First-principles data

[r2SCAN+U] V₂OF₄ in C2/c, No. 15: E above hull = 68 meV/atom, D_calc = 3.93 g/cc
[r2SCAN+rVV10 with dielectric-dependent hybrid r2SCAN band edges] F-43m CuI(110) on I-42d CuAlTe2(110) (remark: not checked against measurements): valence band offset (film relative to the substrate) = -0.54 eV, conduction band offset (film relative to the substrate) = 0.17 eV
[AM05] Hf3In2Al in P4/mmm: electronic DOS in a window of about ±0.2 eV centered on the Fermi energy = 0.688 states/eV per atom
[r2SCAN+rVV10 with HSE06 band edges] Pd₃S(110) [Cmcm]/OsSb₂(010) [Pnnm] interface, coincidence cell 4 (remark: this method failed a lab check: a barrier's change between two metals on one substrate): n-type Schottky barrier height = -0.0232 eV, p-type Schottky barrier height = 0.908 eV
[DD-RSH-CAM] Li2MgSnSe4 in I-4: calculated energy band gap = 3.44 eV; vs experimental value: Li2MgSnSe4 (orthorhombic diamond-like, Pmn21): band gap = 2.62 eV (powder, 300 K, UV-vis-NIR diffuse reflectance)
[r2SCAN meta-GGA] Ra₂LuNpO₆ in Fm-3m, No. 225: Np-site μ_spin magnitude (incl. SOC) = 1.69 Bohr magnetons
[r2SCAN meta-GGA] HfAu₄Zn₃ in P4/mmm, No. 123 (remark: metallic, and in good metals electrons carry most of the heat): K/G = 5.33, longitudinal sound velocity = 3.43 km/s, S-wave velocity V_S = 1.33 km/s, Debye sound velocity v_D = 1.51 km/s, Debye temperature = 175 K, minimum lattice thermal conductivity = 0.52 W/m·K
[r2SCAN meta-GGA] double perovskite NaNd₂IrO₆, (010)-oriented surface, outermost layer O, subsurface O and Nd: surface energy = 1.34 J/m^2
[r2SCAN meta-GGA] Mn₃Co₄Ge₆ in Cmm2, No. 35: magnetization M = 0.80 Bohr magnetons per atom
[r2SCAN+rVV10] Fr2SnP2 in Ibam: mean Bader charge on francium atoms = 0.75 e, mean Bader charge on tin atoms = 0.91 e, mean Bader charge on phosphorus atoms = -1.21 e
[HSE06 hybrid DFT] Cs2S2O3·H2O in C2/m: electronic contribution to the dielectric constant = 2.66, refractive index n = 1.63, birefringence = 0.069, sub-bandgap reflectance = 0.057, electronic polarisability = 15.6 Å³ per formula unit
[r2SCAN+U] Nb₃VO₈ in Cm, No. 8 (remark: has imaginary modes): frequency of the most unstable phonon mode = -175 cm-1
[r2SCAN+rVV10] OsBrCl₆ in C2/c, No. 15: electron effective mass along an axis tilted 8 degrees from [101] = 13 m0
[r2SCAN meta-GGA] BeZnTe₂ in Pna2₁, No. 33, (010)-oriented surface, 8.2 Å thick layer: calculated energy band gap = 2.68 eV
[r2SCAN meta-GGA] K₂TlAcO₄ in P2/m, No. 10: occupation n_3p per K atom = 5.9, barycentre of the filled part of the K 3p band referenced to the valence band edge E_v = -12.55 eV, occupation n_6s per Tl atom = 0.9, barycentre of the filled part of the Tl 6s band referenced to the valence band edge E_v = -4.98 eV, occupation n_6p per Tl atom = 0.7, barycentre of the filled part of the Tl 6p band referenced to the valence band edge E_v = -2.17 eV
[HSE06 hybrid DFT] La₄SiGeS₂ in I-4m2, No. 119 (remark: doubtful: the average over energy may be far from the value at the Fermi level itself, and can even change the other way): electronic DOS in a window of about ±0.2 eV centered on the Fermi energy = 0.171 states/eV per atom
[r2SCAN meta-GGA] Ni2Zr3B2N3 in I4/mmm: calculated energy band gap = 0.00 eV
[r2SCAN+rVV10] Ca₅Sb₂As₂ in Cmce, No. 64: average Bader volume of Ca = 15.0 Å3, average Bader volume of Sb = 43.0 Å3, average Bader volume of As = 43.0 Å3
[r2SCAN meta-GGA] ZnBeSe₂ in P3m1, No. 156, T/K = 600: a-axis lattice thermal conductivity of a single 100 nm grain = 6.5 W/m·K, b-axis lattice thermal conductivity of a single 100 nm grain = 6.5 W/m·K, c-axis lattice thermal conductivity of a single 100 nm grain = 4.2 W/m·K
[r2SCAN meta-GGA] Mn₂Fe₂Co₂GaAl in P-4m2, No. 115: elastic tensor component C11 = 288 GPa, elastic tensor component C12 = 12.4 GPa, elastic tensor component C13 = 88.7 GPa, elastic tensor component C33 = 212 GPa, elastic tensor component C44 = 139 GPa, elastic tensor component C66 = 62.5 GPa
[r2SCAN+rVV10] Al(NO3)3·6H2O in C2/c: enthalpy of formation = -1.03 eV/atom; vs experimental value: Al(NO3)3(H2O)6 (phase not stated): formation enthalpy = -2850.5 kJ/mol (298.15 K)
[r2SCAN+rVV10] MoSeS in P-6m2, No. 187: shear modulus G = 37.3 GPa, modulus of elasticity in tension = 91.0 GPa, Poisson's ratio (μ) = 0.22, D_calc = 5.94 g/cc, inverse volume compressibility = 39.6 GPa, universal anisotropy index A^U = 4.7
[r2SCAN meta-GGA] FeNi₂S₄ in I4₁/amd, No. 141, neutral Ni_S, 28-atom supercell, referenced to the pure elements (remark: doubtful): formation energy E_f = 0.72 eV
[r2SCAN meta-GGA] NiAgSn2 in P-3m1: Ni 3d projected DOS at the Fermi level (states/eV per Ni atom) = 0.43, Ag 4d projected DOS at the Fermi level (states/eV per Ag atom) = 0.071, Sn 5s projected DOS at the Fermi level (states/eV per Sn atom) = 0.061, Sn 5p projected DOS at the Fermi level (states/eV per Sn atom) = 0.40
[r2SCAN meta-GGA] CaNiIn in C2/m, No. 12: Ca-site V_zz = -2.17 ×10²¹ V/m², quadrupole asymmetry parameter for calcium = 0.03, magnitude of the Ca quadrupole coupling constant = 2.14 MHz, highest zero-field quadrupole resonance frequency of the Ca nuclei = 0.459 MHz, Ni-site V_zz = 3.19 ×10²¹ V/m², quadrupole asymmetry parameter for nickel = 0.02
[r2SCAN with HSE06 band edges] La₂Pd₂O₅ in P4₂/m, No. 84, v_Pd (remark: further charges may be stable): PL FWHM (300 K, electron capture, initial charge -1) = 0.43 eV
[r2SCAN+rVV10] RbCu₂I₂Br in P2₁/m, No. 11: occupation n_4p per Rb atom = 6.0, barycentre of the filled part of the Rb 4p band referenced to the valence band edge E_v = -11.08 eV, occupation n_3d per Cu atom = 9.9, barycentre of the filled part of the Cu 3d band referenced to the valence band edge E_v = -1.46 eV, occupation n_5p per I atom = 5.5, barycentre of the filled part of the I 5p band referenced to the valence band edge E_v = -3.07 eV
[DFT (PBEsol)] LaAuGe, (11-20) surface slab, ≈9-Å-thick layer, indices in the ordered crystal's lattice basis: electron work function = 3.72 eV
[DFT (PBEsol)] Zr3Co4Ge2Si2 in Immm: compression modulus = 187 GPa
[r2SCAN meta-GGA] Ca2Au in Cmce, +0.5% uniaxial strain along [100]: unit-cell parameter a = 4.458 Å, cell parameter along the b axis = 7.037 Å, length of lattice vector c = 13.01 Å, D_calc = 4.509 g/cc, ⟨d_NN⟩ = 2.922 Å, smallest first-neighbour distance of calcium = 2.922 Å
[r2SCAN meta-GGA] CaMg₂S₃ in P-3m1, No. 164, T/K = 600: lattice thermal conductivity = 3.9 W/m·K, lattice thermal conductivity without isotope scattering = 4.0 W/m·K, lattice contribution to the thermal conductivity with 100 nm grains = 3.4 W/m·K, phonon thermal diffusivity = 1.9 mm²/s, volumetric specific heat at constant volume = 2.09 MJ/(m³ K), heat-capacity-weighted anharmonic phonon linewidth as a percentage of frequency = 4.0
[r2SCAN+U] MnCrTeO₆ in C2/c, No. 15: elastic tensor component C44 = 59.2 GPa, elastic tensor component C55 = 56.3 GPa, elastic tensor component C66 = 86.9 GPa, elastic tensor component C15 = -3.9 GPa, elastic tensor component C25 = 10.7 GPa, elastic tensor component C35 = 6.2 GPa